Formula; Space group; Case; experimental value; Method; Remark; Maximum zone-center phonon frequency (no LO-TO splitting) [1/cm]
CsCl-type TiRu; -; at 6 gigapascals; -; PBEsol; without LO-TO splitting; 245
Te6O11Cl2; P2_1; -; -; r2SCAN; without LO-TO splitting; 812
tungsten germanide (W2Ge3); I4/mmm; -; -; PET-OMAD-S (machine-learned potential); without LO-TO splitting; 219
ordered TaGe0.5Si1.5; P4mm; -; -; PBEsol; without LO-TO splitting; 346
AlB2-type molybdenum diboride; -; at 4 gigapascals; -; PBEsol; without LO-TO splitting; 879
RaHfSeS2; Ima2; -; -; r2SCAN+rVV10; without LO-TO splitting; 410
dhcp La; P63/mmc; -; -; PET-OMAD-S (machine-learned potential); "doubtful: it relaxed to a cell whose proportions differ from the given one's by over 8%; without LO-TO splitting"; 57
CuAu-I ordered InGaAs2; P-4m2; -; -; PET-OMAD-S (machine-learned potential); without LO-TO splitting; 236
rock-salt SrSe; Fm-3m; -; zone-centre TO phonon 141 cm⁻¹; PET-OMAD-S (machine-learned potential); without LO-TO splitting; 135
cadmium(II) oxide; Fm-3m; -; highest zone-centre phonon 262 cm⁻¹ (rocksalt, infrared measurements); PBEsol; without LO-TO splitting; 259
AlB2-type hafnium diboride; P6/mmm; at 2.5 gigapascals; -; PBEsol; without LO-TO splitting; 829
2H-silicon carbide; P6_3mc; at 6 gigapascals; SiC (3C (zinc blende), F-43m) at ambient pressure: highest zone-centre phonon 797.5 cm⁻¹ (292 K, FTIR reflectance); PBEsol; without LO-TO splitting; 854
tungsten molybdenum carbide (WMoC); I-4m2; -; -; r2SCAN; without LO-TO splitting; 751
omega-titanium; -; at 6 gigapascals; -; LDA; without LO-TO splitting; 234
silver(I) bromide; Cmcm; -; AgBr (Fm-3m): highest zone-centre phonon 85 cm⁻¹ (25 K, far-infrared reflection); r2SCAN; without LO-TO splitting; 125
AlB2-type yttrium diboride; -; -; -; PBEsol; without LO-TO splitting; 624
sphalerite-type cadmium telluride; -; +2% (001) biaxial strain, out-of-plane dimension fixed; unstrained CdTe (F-43m): highest zone-centre phonon 141 cm⁻¹ (Raman scattering); LAK; without LO-TO splitting; 121
intermetallic RuPtAgAl; F-43m; -; -; PET-OMAD-S (machine-learned potential); without LO-TO splitting; 261
ordered Mg0.5Hg0.5S; P-4m2; -; -; PET-OMAD-S (machine-learned potential); without LO-TO splitting; 346
B2NAs; R3m; on the lattice of B2NP; -; PBEsol; without LO-TO splitting; 1094
C40 vanadium disilicide; -; -; -; PBEsol; without LO-TO splitting; 426
HfZrN2; P4/mmm; -; -; PBEsol; without LO-TO splitting; 519
c-boron nitride; -; biaxial ε∥ = -1.5%, (001) plane; unstrained BN (F-43m): highest zone-centre phonon 1054 cm⁻¹; PBE+D3(BJ); without LO-TO splitting; 1081
CsCl-type ZrOs; -; -; -; PBE; without LO-TO splitting; 183